Rb4VTe4 (P42/nmc) | HSE06 | theoretical least direct gap 1.55 eV | theoretical band gap with spin-orbit coupling 1.53 eV
LiRuSn4 (#140) | r2SCAN | resistivity times mean free path along worst axis 29.3 ×10⁻¹⁶ Ω m²
AlF3 (11−20) covered by NiAl (110) | r2SCAN+rVV10 (remark: this method failed a lab check: a work of adhesion's change between two substrates) | work of separation 0.43 J/m² | work of adhesion (at most twice the metal's surface energy) 0.43 J/m² | contact angle 141 degrees
La6MnSb15 (Imm2) | r2SCAN+rVV10 | theoretical band gap with spin-orbit coupling 0.00 eV
I4/mmm OsAl2(110) on Pnma Sb2Se3(100) | r2SCAN+rVV10 with HSE06 band edges | valence offset (film less substrate) 0.19 eV | conduction offset (film less substrate) -0.12 eV
LiMo3O12Sr4 (#229) | r2SCAN+U | field gradient Vzz (Li) 0.00 ×10²¹ V/m² | field gradient Vzz (Sr) -1.16 ×10²¹ V/m² | field gradient's asymmetry (Sr) 0.00 | quadrupole coupling size (Sr) 8.59 MHz | highest NQR line (Sr) 1.43 MHz | field gradient Vzz (Mo) -9.16 ×10²¹ V/m²
Al3Au3ScZr2 (#38), biaxially strained by -1% in the (001) plane | PBEsol | volume 18 Å³ per atom
B4HfY (#47) | r2SCAN | density of states within about 0.2 eV of the Fermi level 0.185 states/eV per atom | shear modulus (Hill average) 199.2 GPa | Young's modulus (Hill average) 452.7 GPa | Poisson's ratio (Hill average) 0.136 | longitudinal speed of sound in a polycrystal 7.758 km/s | transverse speed of sound in a polycrystal 5.035 km/s
manganese(II) ferrocyanide (Mn2Fe(CN)6) (#162) | r2SCAN | energy above hull 191 meV/atom | cohesive energy 5.70 eV/atom | density 2.68 g/cm³
C8H9Cl2NO4 (#2) | r2SCAN+rVV10 | electron density of states mass 7.1 m_e | effective density of conduction states at 300 K 4.8e+20 per cm³ | distance to the next conduction band 0.01 eV | hole mass 10 m_e | hole density of states mass 10 m_e | effective density of valence states at 300 K 8e+20 per cm³
CaOS3Sb2 (#8) | PBEsol | lowest optical phonon at the zone centre (negative if imaginary) -78.79 cm⁻¹ | mean electronic relative permittivity 7.473 | long-wavelength refractive index (mean over directions) 2.734
AgCl5V (#2) | HSE06 | theoretical least direct gap 2.03 eV | density 2.73 g/cm³ | energy above competing phases 42 meV/atom
Zn(H2PO2)2·H2O (P21/c) | r2SCAN shifted to the HSE06 gap | refractive index at 589 nm (along b) 1.61 | refractive index at 589 nm (along c) 1.61 | refractive index at 589 nm (perpendicular to the bc plane) 1.63
CCoLa4 (#10) | r2SCAN+rVV10 | theoretical band gap 0.0 eV
Ba5Sb4Te3 (#164) | r2SCAN+rVV10 | volume 40 Å³ per atom
SrMnNb2N4 (Cmcm) | r2SCAN | field gradient Vzz (Sr) -5.54 ×10²¹ V/m² | field gradient's asymmetry (Sr) 0.53 | quadrupole coupling size (Sr) 40.9 MHz | highest NQR line (Sr) 6.65 MHz | field gradient Vzz (Mn) -2.95 ×10²¹ V/m² | field gradient's asymmetry (Mn) 0.18
Ag3As2InO8 (#12), v(O) center, Wyckoff 4i, x = 0.24, y = 0, z = 0.1, at equilibrium with the decomposition phases | r2SCAN with HSE06 band edges (remark: further charges may be stable; The perfect crystal gains by a distortion that a defect or a carrier set off in another calculation, so it is probably unstable at 0 K, and these numbers are for the undistorted form) | formation energy with Fermi level at valence band top (charge 0) 0.73 eV
lead zirconate titanate 50/50 (Pb2ZrTiO6) (#160), Ni(i) center | DD-RSH-CAM (remark: further charges may be stable) | mean phonon energy (hole capture at charge +1) 52 meV
Ca2SrTe3 (#71), N(Te) center, Wyckoff 4j, x = 0.5, y = 0, z = 0.17 | HSE06 | transition level above valence band (0/-1) 0.54 eV | transition level below conduction band (0/-1) 1.79 eV
C16H8F2N2O2 (#14) | rVV10 | volume 10 Å³ per atom [experimental value: volume 10.04 Å³/atom (100 K, diffraction)]
ZnNiPtO4 (Imma), at 600 K | r2SCAN+U | median free path (heat carriers) 97 nm | median speed (heat carriers) 2.9 km/s | median lifetime (heat carriers) 28 ps
LaMg2Ni (#63) | r2SCAN | density of states within about 0.2 eV of the Fermi level 0.566 states/eV per atom
AsGa2In2P2Sb (#3), biaxially strained by -2% in the (100) plane | MACE-MPA-0 (machine-learned potential) | lowest optical phonon at the zone centre (negative if imaginary) 53.30 cm⁻¹
AgCl12NbTa (#1) | r2SCAN+D3(BJ) | mean distance from Nb to its 6 nearest neighbours 2.375 Å
CaMg5Sb4 (P-3m1), at 300 K | r2SCAN+rVV10 | frequency below which heat is carried in 100 nm grains (50%) 61 cm-1 | frequency below which heat is carried in 100 nm grains (90%) 158 cm-1
AlNi5Pt6 (#12), Ir(Pt) center (next to 1 Al, 7 Ni and 4 Pt), 16.7% Ir doping | AM05 | density of states within about 0.4 eV of the Fermi level 1.440 states/eV per atom | spin polarisation near the Fermi level -15.64 % | net spin moment of the cell 2.518 μB | largest spin moment on one atom 0.523 μB
Bi5Ca3 (#119) | r2SCAN+rVV10 | shear modulus 9.3 GPa | Young's modulus 26.0 GPa | Poisson ratio 0.40 | density 7.95 g/cm³ | hydrostatic bulk modulus 42.8 GPa | universal anisotropy index 2.0
Ga2GeS6Sn (#43) | r2SCAN+rVV10 | electron density of states mass 2.1 m_e | effective density of conduction states at 300 K 7.5e+19 per cm³ | distance to the next conduction band 0.00 eV | hole mass 1.9 m_e | hole density of states mass 2.7 m_e | effective density of valence states at 300 K 1.1e+20 per cm³
In2NY6 (#225) | r2SCAN | reflectance (450 nm) 49 % | reflectance (550 nm) 48 % | reflectance (633 nm) 57 % | reflectance (650 nm) 58 %
Ca5Ga6La (#65) | r2SCAN | interband ε2 (0.5 eV) 58 | interband ε2 (0.75 eV) 33 | interband ε2 (1 eV) 23 | interband ε2 (1.25 eV) 20 | interband ε2 (1.5 eV) 21 | interband ε2 (2 eV) 15
Cl6Cs2V (#139) | r2SCAN+U+rVV10 | electron density of states mass 1.9 m_e | effective density of conduction states at 300 K 6.4e+19 per cm³ | distance to the next conduction band of its spin 0.14 eV | distance to the conduction bottom of the other spin 0.82 eV | hole mass 5.7 m_e | hole density of states mass 3.4 m_e
Ce2LiRbS4 (#63) | r2SCAN+rVV10 | theoretical least direct gap 0.46 eV